crystal; space group; system; theory; remark; result; lab value
MoGe2(001) on a Li2Se(110) substrate; -; -; r2SCAN+rVV10; -; "shortest nearest-neighbor distance across the interface 2.58 Å; interfacial dipole shift 0.82 eV"; -
skutterudite Ge3Ir2S3; -; P on the S site, Wyckoff position 18f (0.05, 0.6, 0.1); hybrid DFT (HSE06); -; "charge-state transition level (−1/0) referenced to the VBM 0.01 eV; charge-state transition level (−1/0) under the CBM 1.58 eV"; -
Rb4Mn3SnCl12; Im-3m; -; r2SCAN+U+rVV10; -; mean atomic volume 27.4 A^3/atom; -
tetragonal Zr2TiO6; P4_2/mnm, no. 136; p-type transport; r2SCAN+SOC; -; "thermoelectric power (TEP) at 600 K with doping of 1e+18 per cubic centimetre 671 uV/K; thermoelectric power (TEP) at 600 K with doping of 1e+19 per cubic centimetre 472 uV/K; thermoelectric power (TEP) at 600 K with doping of 1e+20 per cubic centimetre 277 uV/K; thermoelectric power (TEP) at 600 K with doping of 1e+21 per cubic centimetre 106 uV/K"; -
Ruddlesden-Popper strontium orthostannate; I4/mmm, no. 139; Al on the Sn site, under the most favorable growth conditions for the defect; r2SCAN with HSE06 band edges; further charges may be stable; formation energy E_f of the defect with charge -1 for a Fermi level at the top of the valence band 2.13 eV; -
cubic Cs2NaZnF6; Fm-3m, no. 225; -; hybrid DFT (HSE06); -; lowest Γ-point phonon frequency excluding acoustic modes (imaginary reported as negative) -243.9 1/cm; -
hexagonal molybdenum dinitride; P6_3/mmc, no. 194; absolute temperature 300 K; DFT (r2SCAN); -; "lattice thermal conductivity along the a axis within a single 100 nm grain 47 W/(m K); lattice thermal conductivity along the b axis within a single 100 nm grain 47 W/(m K); lattice thermal conductivity κ_L of an individual 100 nm crystallite along the c axis 38 W/(m K)"; -
Hf4NiSi; P4/mcc; neutral Hf vacancy, 24-atom cell, from the pure elements; optB88-vdW; doubtful: it includes the strain energy of another functional's geometry; E_f 3.00 eV; -
orthorhombic ErAu3; Pmmn, no. 59; -; hybrid DFT (HSE06); 4f levels left out; computed E_g 0.00 eV; -
hexagonal metallic lead; P6_3/mmc, no. 194; -; DFT (r2SCAN); -; mean atomic volume 31.1 A^3/atom; Pb (Fm-3m): volume 30.32 Å³/atom (diffraction)
P4/mmm BaNb7O9(001) on Pnma IrSi(101); -; -; r2SCAN+rVV10; -; "work of separation W_sep 1.43 J/m²; shortest nearest-neighbor distance across the interface 1.86 Å; contact potential -2.07 eV"; -
Ba2NiSb2; C2/m; -; r2SCAN+rVV10; -; "Bader partial charge averaged over Ba sites 1.26 e; Bader partial charge averaged over Ni sites -0.42 e; Bader partial charge averaged over Sb sites -1.05 e"; -
tetragonal Mg2LaSi2; P4/mmm, no. 123; -; DFT (r2SCAN); -; mean atomic volume 21.6 A^3/atom; -
monoclinic Ag2Ga2GeO6; C2/m, no. 12; -; DFT (r2SCAN); -; "single-crystal elastic constant C44 6.1 GPa; single-crystal elastic constant C55 5.8 GPa; single-crystal elastic constant C66 85.0 GPa; single-crystal elastic constant C15 0.9 GPa; single-crystal elastic constant C25 4.7 GPa; single-crystal elastic constant C35 13.1 GPa"; -
CsGdCdSe3; Cmcm; -; hybrid DFT (HSE06); -; computed E_g 3.07 eV; band gap 2.54 eV (single crystal, (001) face)
trigonal LaNiPuO6; P-31c, no. 163; -; r2SCAN+U; -; separation of the two highest valence bands in the VBM spin channel 0.11 eV; -
AlSb(111)B on a Sb2Te3(0001) substrate; -; -; r2SCAN+rVV10; -; "work of separation W_sep 0.422 J/m²; shortest nearest-neighbor distance across the interface 2.68 Å"; -
trigonal cesium antimony bromide; P-3m1, no. 164; cell and ions relaxed in r2SCAN+rVV10; r2SCAN0; -; computed E_g 3.15 eV; band gap 2.36 eV (trigonal)
tetragonal Cu7Ag; P4/mmm, no. 123; -; DFT (r2SCAN); -; "unscreened free-carrier plasma energy ħω_p 8.69 eV; smallest eigenvalue of the unscreened plasma frequency tensor 8.52 eV; plasmonic figure of merit −ε′/ε″ at 633 nm 1.4; percentage of solar radiation absorbed by an opaque slab 18 %; visible light transmittance of a 10 nm film 41 %; average imaginary part of the interband relative permittivity (800–2500 nm) 2.4"; -
rhombohedral Ta2PtAl3; R-3m, no. 166; -; EAM (force field); doubtful: it relaxed to a cell whose proportions differ from the given one's by over 8%; lowest Γ-point phonon frequency excluding acoustic modes (imaginary reported as negative) -47.03 1/cm; -
orthorhombic ScBN2; Pmma, no. 51; -; MACE-MPA-0 (machine-learned potential); doubtful: it includes the strain energy of another functional's geometry; E_form -0.91 eV/atom; -
hexagonal Sc3Sn; P6_3/mmc, no. 194; -; DFT-PBEsol; without LO-TO splitting; highest Γ-point phonon frequency 252 1/cm; -
rhombohedral Eu6TeO12; R-3, no. 148; -; DFT (r2SCAN); -; "distance to the convex hull 0.0 meV per atom; cohesive energy 5.44 eV/atom; ρ_calc 7.48 g/cm3; heat of formation with spin-orbit effects included -2.859 eV/atom"; -
tetragonal LaAu2InGe; P4/nmm, no. 129; -; DFT (r2SCAN); -; "single-crystal elastic constant C11 142 GPa; single-crystal elastic constant C12 45.9 GPa; single-crystal elastic constant C13 84.7 GPa; single-crystal elastic constant C33 134 GPa; single-crystal elastic constant C44 44.2 GPa; single-crystal elastic constant C66 32.9 GPa"; -
tetragonal TaNbMo6; P4/mmm, no. 123; biaxial ε_∥ = +1%, (100) plane; DFT (r2SCAN); -; lowest Γ-point phonon frequency excluding acoustic modes (imaginary reported as negative) 125.6 1/cm; -
orthorhombic Mn5Co6Al; Cmmm, no. 65; -; DFT (r2SCAN); -; "elongation of the equilibrium morphology 1.03; flatness of the minimum-surface-energy crystal shape 1; mean specific surface energy of the Wulff polyhedron 2.384 J/m²; formation energy of a 5 nm nanoparticle 0.015 eV/atom; equilibrium crystal shape (ECS) sphericity Ψ 0.96"; -
tetragonal HfTi2Pd4Sb4; I-42m, no. 121; -; DFT (r2SCAN); without LO-TO splitting; highest Γ-point phonon frequency 243 1/cm; -
orthorhombic K2GeOS2; Cmc2_1, no. 36; -; DFT (r2SCAN); -; bulk modulus 25 GPa; -
tetragonal W2NiB2; P4/mbm, no. 127; -; DFT (r2SCAN); -; "smallest boron–boron separation d_min 1.80 Å; Ni–B nearest-neighbor distance 2.29 Å; W–B nearest-neighbor distance 2.32 Å"; -
tetragonal Tl2PbNpF8; I-4m2, no. 119; -; r2SCAN+U; -; local magnetic moment on Np 2.66 μB; -
double perovskite Ba2MnWO6; Fm-3m; -; DFT (r2SCAN); not the ground state; bulk modulus 137 GPa; -
trigonal BaCa2MgSi2O8; P-3, no. 147; -; Boltzmann equation in r2SCAN; -; "ratio of coherence conductivity κ_c to total lattice thermal conductivity κ_L at 300 K (BTE with the r2SCAN functional) 13.00 %; r2SCAN Boltzmann-transport lattice thermal conductivity anisotropy (highest/lowest direction) at 300 K 1.18; lattice thermal conductivity along the least conductive direction at 300 K (r2SCAN) 3.11 W/(m K); mean fractional phonon linewidth at T = 300 K from r²SCAN Boltzmann transport calculations 2.22 %; r2SCAN BTE lattice thermal conductivity at 300 K, averaged over x, y and z 3.30 W/(m K)"; -